Simulation summary

When LiBiO2 (space group #11) is calculated with r²SCAN+rVV10, the calculated least direct gap is 1.49 eV.
We ran linear response in PBEsol on PdAg3 (space group #139) and found that its electron-phonon coupling λ is 0.09.
When Sr3Ga3SiGe2H3 (space group #146) is calculated with PET-OMAD-S (machine-learned potential), the volume is 18.4 Å³ per atom.
We ran r²SCAN on BaBAsO5 (space group P3121) and found that its formation energy is -2.40 eV per atom.
When Tl2Sn2Te3 (space group #166) is calculated with r²SCAN with spin-orbit coupling, the inversion energy by r2SCAN (negative if inverted) is 0.06 eV.
We ran r²SCAN+rVV10 on IrTeCl (space group #131) and found that its net magnetic moment is 0.00 μB per atom.
When KVO3·H2O (space group #33) is calculated with r²SCAN, the electron self-trapping energy is 0.63 eV, the depth of the self-trapped electron's level is 1.46 eV and the depth of the level of an electron self-trapped on V is 1.46 eV.
We ran r²SCAN+rVV10 on Cs2AgCrI6 (space group R-3m) and found that its formation energy is -1.04 eV per atom.
We ran r²SCAN on BaNbO3F (space group #36) and found that its electronic permittivity by r2SCAN is 3.80.
When YSc3Rh (space group #57) is calculated with PBE, the density is 4.54 g/cm³, the energy above competing phases is 29 meV/atom, the cohesive energy is 4.85 eV/atom and the states at Fermi level is 1.34 per eV per atom.
We ran r²SCAN on Ba2Mn3CdAs4 (space group C222) and found that its formation energy is -0.91 eV per atom.
When LuYO3 (space group #156) (constrained to the LaYO3 lattice) is calculated with PBE, the static dielectric constant is 118.8.
We ran PBEsol on ScGaAl2N4 (space group P4mm) and found that its lowest optical phonon at the zone centre (negative if imaginary) is 149.1 cm⁻¹.
We ran PBEsol on AlH3 (space group R-3c) (at 5 GPa) and found that its calculated band gap is 2.53 eV. As measured, AlH3 (R-3c) at ambient pressure has an optical gap of 3.72 eV (powder, UV-vis diffuse reflectance absorption edge).
We ran PBEsol on rhombohedral In2O3(0001) (9.8 Å thick film) and found that its calculated band gap is 1.46 eV. As measured, bulk In2O3 (corundum type, R-3c) has a band gap of 3.0 eV (approximate).
When beta-GaN is calculated with PBE+D3(BJ), the volume is 11.9 Å³ per atom. When GaN (P63mc) is measured, the volume is 11.52 Å³/atom (diffraction).
We ran HSE (33% exact exchange) defect energies in mass action on GaSb grown at 700 °C and anion share 0.78 with Zn and Te doping concentrations of 10^20.7 and 10^19.7 cm⁻³ and found that its log10 of the holes per cm³ is 20.58 and its log10 of the solubility per cm³ is 20.62.
We ran r²SCAN on MgTi2Sn (space group #225) and found that its calculated band gap is 0.00 eV.
When ScPd6Bi (space group Fm-3m) is calculated with r²SCAN, the bulk modulus is 151 GPa.
When MgGeAs (space group #44) is calculated with PBEsol, the net magnetic moment is 0.00 μB per atom.
We ran Boltzmann equation in r²SCAN+rVV10 on Bi2Te3 (space group #12) (temperature: 300) and found that its mean lattice thermal conductivity in r2SCAN with dispersion forces at 300 K is 1.15 W/(m K). As measured, Bi2Te3 (R-3m) has a thermal conductivity of 1.5 W/(m K) (298 K, approximate).
When Gd3Co4Zn2Si6 (space group #139) is calculated with r²SCAN, the largest atomic moment is 7.12 μB, the magnetisation is 0.44 T, the size of the spin polarisation at Fermi level is 42 % and the lead of parallel spins over the best other order is -7 meV per magnetic atom.
When CuBe2AlTe4 (space group #121) is calculated with HSE06+D3, the net magnetic moment is 0.00 μB per atom.
We ran PET-MAD-S 1.6+D3(BJ) (machine-learned potential) on NiSi3P4 (space group #121) (ε_biax = -1% in the (001) plane) and found that its mean lattice thermal conductivity at 300 K is 26.82 W/(m K), its lattice thermal conductivity across the c axis at 300 K is 27.79 W/(m K), its lattice thermal conductivity along the c axis at 300 K is 24.88 W/(m K) and its mean lattice thermal conductivity at 300 K with a single isotope of each element is 27.53 W/(m K). In the lab, unstrained NiSi3P4 (I-42m) shows a thermal conductivity of 10 W/(m K) (polycrystal, 300 K, PPMS thermal transport option).
When PtCu2Al (space group Fm-3m) is calculated with PET-OMAD-S (machine-learned potential), the lowest optical phonon at the zone centre (negative if imaginary) is 165.4 cm⁻¹.
We ran r²SCAN+rVV10 on ordered Cs0.5Rb0.5PdF3 (space group #123) and found that its formation energy is -2.18 eV per atom.
When Li3FeO4 (space group P2/c) is calculated with r²SCAN+U, the largest atomic moment is 2.56 μB, the magnetisation is 0.00 T and the lead of parallel spins over the best other order is -22 meV per magnetic atom.
When antifluorite Li2S (space group Fm-3m) is calculated with PET-OMAD-S (machine-learned potential), the longitudinal speed of sound in a polycrystal is 6.850 km/s, the transverse speed of sound in a polycrystal is 4.300 km/s and the elastic Debye temperature is 571.0 K.
We ran r²SCAN+U+rVV10 on NiPO2F3 (space group Cc) and found that its volume is 13.2 Å³ per atom.
We ran r²SCAN, from the optical spectrum on Pb2YPdO6 (space group Cmmm) and found that its plasma energy of the free electrons is 2.16 eV.
When Ba2ZrTiO6 (space group Pmm2) is calculated with PBE, the longest distance from Ba to its first shell of neighbours is 3.043 Å.
We ran PBEsol+D3(BJ) on KNO3 (space group R3m) (at 4 GPa) and found that its calculated band gap is 2.99 eV.